Simulation summary

1. Ca2Ba2P2O (I4/mmm): r²SCAN + SOC (remark: The undoped crystal's own electrons and holes change the coefficient by 10 μV/K or more up to 10¹⁸ per cm³ at 900 K, and the second set's often at heavier doping and lower temperature too. Those values hang on the gap, and on giving electrons and holes the same relaxation time. r2SCAN usually makes a gap too narrow. HSE06 gives these bands a gap of 1.09 eV) undoped conductivity σ divided by scattering time τ at 600 K 0.0024 ×10¹⁸ per Ω m s, undoped conductivity σ divided by scattering time τ at 900 K 0.052 ×10¹⁸ per Ω m s
2. CuSi2P3 (Imm2): DFT (r2SCAN) reflectivity for light of wavelength 450 nm 44 %, reflectivity for light of wavelength 550 nm 39 %, reflectivity for light of wavelength 633 nm 36 %, reflectivity for light of wavelength 650 nm 36 %
3. Mg6PtIn2 intermetallic (P-62m): DFT (r2SCAN) bulk modulus B 50 GPa
4. ZrTeS (P63mc): r²SCAN+rVV10 Zr 4d projected DOS at the Fermi level (states/eV per Zr atom) 0.088, Te 5s projected DOS at the Fermi level (states/eV per Te atom) 0.001, Te 5p projected DOS at the Fermi level (states/eV per Te atom) 0.010, S 3p projected DOS at the Fermi level (states/eV per S atom) 0.021
5. silver titanium fluoride AgTiF5 (C2/c): DFT (r2SCAN) (remark: without LO-TO splitting) highest optical phonon frequency at Γ 635 cm-1
6. Hf2GaN (R3m): DFT (PBEsol) mean atomic volume 15.1 Å^3/atom
7. Al4CoB2O10 (P2_1/c): r²SCAN+U conduction-band effective mass 26.00 m_e
8. Ti2Ta8Ru intermetallic (C2/m): DFT (r2SCAN) D(EF) with spin-orbit interaction 1.18 per eV per atom, cohesion energy calculated with SO coupling 6.95 eV per atom
9. ThCr2Si2-type Ir2YSi2: DFT (r2SCAN) density 10.73 g/cm³, formation energy ΔEcp relative to the most competing phases -95 meV/atom, atomization energy per atom 6.72 eV per atom, Fermi-level density of states 0.35 per eV per atom
10. Cu3Ge (P63/mmc): DFT (r2SCAN) square root of the Fermi-surface average of v_F² 9.26 10⁵ m/s, a-axis plasma frequency 6.58 eV, ωp,b 6.58 eV, c-axis plasma frequency 7.21 eV
11. Ag2HgSiO4 (I-42m): SevenNet-0 (machine-learned potential) lowest Γ-point phonon frequency excluding acoustic modes (imaginary reported as negative) 15.70 cm-1
12. calcium vanadium oxide Ca3V10O25 (P1): r²SCAN+U net magnetization 0.15 T
13. rubidium lithium thorium telluride RbLiThTe3 (Cmcm): r²SCAN+rVV10 stiffness matrix element C44 6.6 GPa, stiffness matrix element C55 19.1 GPa, stiffness matrix element C66 16.2 GPa
14. SrAg2S2 (P-3m1), holes: r²SCAN + SOC maximum power factor divided by relaxation time at room temperature 18 ×10¹⁰ W/(m K² s), maximum power factor divided by relaxation time at 600 K 48 ×10¹⁰ W/(m K² s), maximum power factor divided by relaxation time at 900 K 74 ×10¹⁰ W/(m K² s)
15. TaCuGa2 intermetallic (P4/mmm): DFT (PBEsol) mean atomic volume 14.4 Å^3/atom
16. zirconium vanadium antimonide Zr6VSb2 (P-62m): r²SCAN + SOC vanadium orbital moment m_orb for S ∥ c -0.029 μB
17. CaPt2GeSi (P4/nmm): DFT (r2SCAN) (remark: elastically unstable) density 9.77 g/cm³
18. SrMgAg2In2 intermetallic (P-3m1), +3% shear strain between [1-100] and [0001]: hybrid DFT (HSE06) lowest Γ-point phonon frequency excluding acoustic modes (imaginary reported as negative) 46.28 cm-1
19. Sr3BiO6 (P21/c): hybrid DFT (HSE06) calculated Eg 0.19 eV
20. Mg3BO3F3 (P6_3/m), at 300 K: DFT (r2SCAN) median group velocity vg of the heat carriers in the most thermally resistive direction 3.1 km s⁻¹, median phonon scattering time for heat-carrying modes in the direction of poorest heat conduction 9.2 ps
21. cubic perovskite TiCaO3: DFT (r2SCAN) formation energy from the elements -3.38 eV per atom; vs measured: TiCaO3 (β): formation enthalpy = -1660.6 kJ/mol (298 K)
22. PuSb (Fm-3m): DFT (PBEsol) bulk modulus B 65 GPa; vs measured: bulk modulus = 68 GPa
23. cubic Y2O3 (Ia-3), Zn on Y's site: hybrid DFT (HSE06) (remark: some electrons of Zn_Y(-3) may be the host's own) metastable transition level ε(2-/3-) measured from the VBM 5.13 eV, metastable transition level ε(2-/3-) measured down from the CBM 0.52 eV
24. CuPdAg4 (C2/m): DFT (PBEsol) lowest Γ-point phonon frequency excluding acoustic modes (imaginary reported as negative) 72.97 cm-1
25. C2/c Y2MoO6 (100) on top of R-3c LaAlO3 (01-12): r²SCAN+rVV10 with HSE06 band edges conduction band step from the substrate to the film -1.89 eV
26. barium palladium tin germanide BaPdSnGe2 (I4mm): DFT (r2SCAN) magnitude of the Pd quadrupole coupling constant 10.3 MHz, max. NQR freq. (Pd) 3.10 MHz, tin electric field gradient (Vzz) -6.66 ×10²¹ V/m², (Vxx − Vyy)/Vzz at the Sn site 0.00, germanium electric field gradient (Vzz) 9.68 ×10²¹ V/m², (Vxx − Vyy)/Vzz at the Ge site 0.32
27. 2H-ZnSe, interstitial Se (Se(i)), in the growth that favours it most: r²SCAN with HSE06 band edges formation energy at the VBM for charge state +2 1.94 eV, formation energy at the VBM for charge state +1 1.83 eV, formation energy at the VBM for charge state 0 2.33 eV, formation energy at the VBM for charge state -1 5.11 eV, formation energy at the VBM for charge state -2 7.37 eV
28. rubidium cobalt selenide Rb2CoSe2 (Ibam): r²SCAN+rVV10 pressure coefficient of the band gap dE_g/dP -23.5 meV/GPa, calculated volume deformation potential of the band gap aV 0.58 eV, calculated direct band gap deformation potential ∂Eg,dir/∂ln V 0.58 eV, log-log slope of magnetic moment versus volume 0.18, bulk modulus 24.9 GPa
29. MgSiO3 post-perovskite: DFT (r2SCAN) root-mean-square displacement of Mg along one axis at 298 K 0.078 angstrom, root-mean-square displacement of Si along one axis at 298 K 0.051 angstrom, root-mean-square displacement of O along one axis at 298 K 0.058 angstrom
30. HgAsS2Br (P2_1/m): hybrid DFT (HSE06) calculated minimum direct band gap 1.64 eV, calculated band-gap energy (incl. SOC) 1.60 eV, calculated minimum direct band gap with spin-orbit coupling 1.64 eV
31. lanthanum chromium silicide LaCr2Si2 (I4/mmm): PBEsol+DMFT (remark: not the ground state) long-time d-shell moment in the paramagnet (maximum over sites) 2.314 μB, largest instantaneous d-shell magnetic moment 2.947 μB
32. lead zinc fluoride PbZn2F6 (P-31m): DFT (r2SCAN) mean atomic volume 14.4 Å^3/atom